HSE06 with spin-orbit coupling where it matters, over all directions predicts that GaInZnO₄ (space group Imma, No. 74) (carriers: electrons) has an electron effective mass of 0.26 m_e. Measurements on GaInZnO4 (R-3m) find an electron mass of 0.2 m_e (Seebeck coefficient against carrier density). r²SCAN+rVV10 predicts that ZrNp₃Cs₃Se₈ (space group R3̄m, No. 166) has an electron effective mass of 0.49 m_e. r2SCAN gives U₂PaRb₃O₉ (space group P3̄m1, No. 164) an electron effective mass of 5.70 m_e. HLE17 predicts that C6H7NO3 (space group P21/m) (at 6 GPa) has an electron effective mass of 2.74 m_e. r²SCAN+rVV10 predicts that HfHSeBr (space group R3m, No. 160) has an electron effective mass of 0.79 m_e. r2SCAN gives Al₃NaRb₂F₁₂ (space group R3̄m, No. 166) an electron effective mass of 0.54 m_e. r²SCAN+rVV10 gives Cs2CeYSe4 (space group P-3m1) an electron effective mass of 0.80 m_e. r²SCAN+U gives WFe₄Sr₅O₁₅ (space group C2/m, No. 12) an electron effective mass of 0.73 m_e. r2SCAN gives InLaO₃ (space group P6₃/mmc, No. 194) an electron effective mass of 0.41 m_e. r2SCAN gives ZnCa₂AsN (space group P2₁/m, No. 11) an electron effective mass of 0.93 m_e. PBEsol predicts that Sr2Ta2O7 (space group C2/m) has an electron effective mass of 2.01 m_e. r²SCAN+rVV10 predicts that InLiK₂P₂ (space group Ibam, No. 72) has an electron effective mass of 0.47 m_e. r²SCAN+U predicts that TiMnO₃ (space group Cmcm, No. 63) has an electron effective mass of 1.90 m_e. vdW-DF3-opt1 predicts that Zn₃MgS₂Te₂ (space group R3m, No. 160) has an electron effective mass of 0.12 m_e. PBEsol predicts that palmierite-type V₂Sr₃O₈ ((0001) plane strained biaxially by +1.5%) has an electron effective mass of 1.99 m_e. r2SCAN predicts that SnGe3Se8 (space group C2) has an electron effective mass of 0.36 m_e. r²SCAN+rVV10 gives TlAgScBr6 (space group C2) an electron effective mass of 3.80 m_e. r²SCAN+rVV10 predicts that SnAg₂BaTe₃Se (space group P1, No. 1) has an electron effective mass of 0.35 m_e. TM predicts that ordered Mg₀.₂₅Zn₀.₇₅Se (space group Pmm2, No. 25) has an electron effective mass of 0.14 m_e. r²SCAN+rVV10 gives AlNaCs₂Br₆ (space group P3̄m1, No. 164) an electron effective mass of 0.53 m_e. r2SCAN predicts that orthorhombic Ca₂Si has an electron effective mass of 0.30 m_e. r2SCAN gives Mg6SnO8 (space group Fm-3m) (-0.75% biaxial strain in the (001) plane) an electron effective mass of 0.36 m_e. r2SCAN predicts that Cu₂CsP (space group I4₁/amd, No. 141) (P = 1 GPa) has an electron effective mass of 0.39 m_e. r²SCAN+rVV10 gives MgSb2F12 (space group C2) an electron effective mass of 0.77 m_e.